First-principles data

[PET-OMat-S (machine-learned potential)] MnCoNiMg (F-43m): average volume per atom = 12.5 Å³/atom
[r2SCAN meta-GGA] Pb3Hg5S6Se2 (P3m1), on the lattice of Cd3Hg5S6Se2: electronic DOS in a window of about ±0.4 eV centered on the Fermi energy = 0.120 states/eV per atom
[r2SCAN with HSE06 band edges] Sr2P6O17 (P21, monoclinic), Sr vacancy, site 2a at 0.19 0 0.38: double acceptor level (−2/−1) above E_v = 2.91 eV, double acceptor level (−2/−1) below E_c = 4.57 eV
[HSE06 hybrid DFT] SrAgP (P63/mmc, hexagonal), P-site C: acceptor ionization energy (−1/0) = 0.00 eV, acceptor level (−1/0) below E_c = 0.89 eV
[r2SCAN meta-GGA] CaPd2SnSb (P4/nmm): average volume per atom = 22.2 Å³/atom
[HSE06 hybrid DFT] C20H13ClO3 (P-1): theoretical electronic band gap = 4.03 eV
[r2SCAN meta-GGA] Sr5B4TeO14 (P4/mnc, tetragonal): 298 K rms displacement ⟨u_c²⟩^(1/2) of strontium atoms = 0.119 Å, r.m.s. amplitude of thermal vibration of Sr transverse to the c-axis at T = 298 K = 0.120 Å, 298 K rms displacement ⟨u_c²⟩^(1/2) of boron atoms = 0.086 Å, r.m.s. amplitude of thermal vibration of B transverse to the c-axis at T = 298 K = 0.081 Å, 298 K rms displacement ⟨u_c²⟩^(1/2) of tellurium atoms = 0.091 Å, r.m.s. amplitude of thermal vibration of Te transverse to the c-axis at T = 298 K = 0.067 Å
[r2SCAN+rVV10] Os(0001)/RhSi(001) (FeSi type) interface: work of separation = 4.16 J/m², effective work of adhesion min(W_sep, 2γ_metal) = 4.16 J/m², contact angle θ = 82 deg, interfacial separation = 1.94 Å
[r2SCAN meta-GGA] Ru2RhPt6 (C2/m): C11 = 443 GPa, C12 = 211 GPa, C13 = 195 GPa, C22 = 436 GPa, C23 = 202 GPa, C33 = 433 GPa
[r2SCAN+rVV10] YO (P-3m1, trigonal): B_0 = 83 GPa
[r2SCAN+rVV10] non-crystalline Zn0.42Sn0.31Ga0.22In0.05O1.45 (remark: a learned potential made the glass; this method failed its lab check; its conductivities tend to be low): thermal conductivity at 100 K from Allen-Feldman theory = 0.464 W/(m·K), thermal conductivity at 150 K from Allen-Feldman theory = 0.612 W/(m·K), thermal conductivity at 200 K from Allen-Feldman theory = 0.712 W/(m·K), thermal conductivity at 250 K from Allen-Feldman theory = 0.780 W/(m·K), thermal conductivity at 400 K from Allen-Feldman theory = 0.886 W/(m·K), thermal conductivity at 500 K from Allen-Feldman theory = 0.918 W/(m·K)
[r2SCAN+D3] hcp Gd (P63/mmc, hexagonal): shear modulus (isotropic average) = 26.3 GPa, Young's modulus of a randomly oriented polycrystal = 64.3 GPa, aggregate Poisson's ratio = 0.224, elastic stiffness c11 = 78.2 GPa, elastic stiffness c12 = 27.0 GPa, elastic stiffness c13 = 14.9 GPa [expt.: shear modulus 21.8 GPa (CRC handbook value), Young's modulus 56.2 GPa (hcp, 293 K), Poisson's ratio 0.26 (hcp), C11 67.8 GPa (single crystal), C12 25 GPa (α, hcp, single crystal, 298 K, adiabatic), C13 20.73 GPa (single crystal, 300 K)]